Simulation summary

crystal & space group & method & result & observed \\
\hline
rhombohedral BiFeO3 & R3c & r²SCAN+U & G-modulus 44.7 GPa; Young's modulus E 118 GPa; Poisson ratio 0.32; mass per unit volume 8.29 g/cm^3; modulus of hydrostatic compression 107 GPa; universal anisotropy 2.4 & density = 8.39 g/cm³ (polycrystal, X-ray), bulk modulus = 100 GPa (powder, synchrotron XRD in a diamond anvil cell at room temperature) \\
Sc$_{3}$FeAl$_{3}$Sn$_{2}$ & P$\bar{6}$2m & r²SCAN & G-modulus 60.5 GPa; Young's modulus E 147 GPa; Poisson ratio 0.21; mass per unit volume 4.88 g/cm^3; modulus of hydrostatic compression 84.7 GPa; universal anisotropy 0.21 & - \\
Nb$_{3}$S$_{2}$ & I4/mmm & r²SCAN+rVV10 & G-modulus 65 GPa; Young's modulus E 154 GPa & - \\
LaBC & P2$_{1}$2$_{1}$2$_{1}$ & r²SCAN & G-modulus 49.3 GPa; Young's modulus E 127 GPa; Poisson ratio 0.29; mass per unit volume 5.71 g/cm^3; modulus of hydrostatic compression 101 GPa; universal anisotropy 0.84 & - \\
m-lanthanum niobate & - & GGA-PBEsol & G-modulus 53 GPa; Young's modulus E 140 GPa & - \\
ZrNbSnC & P$\bar{3}$m1 & r²SCAN & G-modulus 85.1 GPa; Young's modulus E 214 GPa; Poisson ratio 0.26; mass per unit volume 7.71 g/cm^3; modulus of hydrostatic compression 144 GPa; universal anisotropy 0.29 & - \\
MgZr5Al3 & P63/mcm & r²SCAN & G-modulus 63.4 GPa; Young's modulus E 157 GPa; Poisson ratio 0.24; mass per unit volume 5.12 g/cm^3; modulus of hydrostatic compression 101 GPa; universal anisotropy 0.11 & - \\
Sr$_{5}$MgZn$_{2}$ & I4/mcm & r²SCAN & G-modulus 6.1 GPa; Young's modulus E 16.6 GPa; Poisson ratio 0.36; mass per unit volume 3.19 g/cm^3; modulus of hydrostatic compression 18.9 GPa; universal anisotropy 0.79 & - \\
La$_{3}$Zn$_{11}$ & Immm & r²SCAN & G-modulus 31.6 GPa; Young's modulus E 82.6 GPa; Poisson ratio 0.31; mass per unit volume 6.99 g/cm^3; modulus of hydrostatic compression 70.8 GPa; universal anisotropy 0.89 & - \\
Zr$_{3}$Be$_{4}$B$_{4}$ & I4/mmm & r²SCAN & G-modulus 152 GPa; Young's modulus E 353 GPa & - \\
CaBiFeB$_{2}$O$_{7}$ & Cmm2 & r²SCAN & G-modulus 62 GPa; Young's modulus E 162 GPa & - \\
CaAg$_{2}$Si$_{2}$ & I4/mmm & r²SCAN & G-modulus 44 GPa; Young's modulus E 113 GPa & - \\
Ga2Se5 & C2/m & r²SCAN+rVV10 & G-modulus 16.1 GPa; Young's modulus E 39.3 GPa; Poisson ratio 0.23; mass per unit volume 5.10 g/cm^3; modulus of hydrostatic compression 20.6 GPa; universal anisotropy 2.0 & - \\
Bi2O2(BO3) & Cmc21 & r²SCAN & G-modulus 45 GPa; Young's modulus E 115 GPa & - \\
Sm$_{2}$Au$_{9}$Al$_{3}$ & C2/c & r²SCAN & G-modulus 33 GPa; Young's modulus E 91 GPa & - \\
Pd$_{8}$Ga$_{2}$Se & C2/m & r²SCAN & G-modulus 30.3 GPa; Young's modulus E 85.0 GPa; Poisson ratio 0.40; mass per unit volume 10.5 g/cm^3; modulus of hydrostatic compression 145 GPa; universal anisotropy 0.97 & - \\